Simulation summary

CuRhSn4 (space group No. 140) by r2SCAN -> ρλ product along the least favorable axis 38.3 ×10⁻¹⁶ Ω m²
CaLi4N6Si2Sr2 (space group No. 12) by an estimate of Ce³⁺'s light (PBEsol ΔSCF and a learned potential's force constants) -> Ce(III) luminescence Stokes shift (est.) 0.18 eV, estimated bandwidth of each component of the Ce³⁺ emission doublet at room temperature 176 meV
wolframite InO4Ta, gap: HSE06, wavelength: 589, thickness: 500 by r²SCAN with independent particles and HSE06's gap -> polarization anisotropy of the absorption onset 0.13 eV, α at λ = 589 nm 0.00 per μm, photovoltaic efficiency limit for an absorber thickness of 500 nm 0.0 %, ion-clamped dielectric constant within the independent-particle approximation (IPA) 4.23, V-number 35.8
Cu5Sc4Ti (space group No. 123) by r2SCAN -> local magnetic moment on Ti 0.72 μB
Fr4CmO4 (space group No. 12) by r²SCAN+rVV10 -> E_form -1.84 eV atom⁻¹
Br9Cs3LiPu2 (space group No. 164) by r²SCAN+U -> size of the spin moment per plutonium atom with spin-orbit interaction included 5.01 μB, total ms (with SOC) 10.73 μB per formula unit
ScFeIrRh (space group F-43m), (110) surface, 8.7 Å film by PBEsol -> work function 4.34 eV
F8InMoNa2 (space group No. 65) by r²SCAN+U -> volume 14.2 Å^3/atom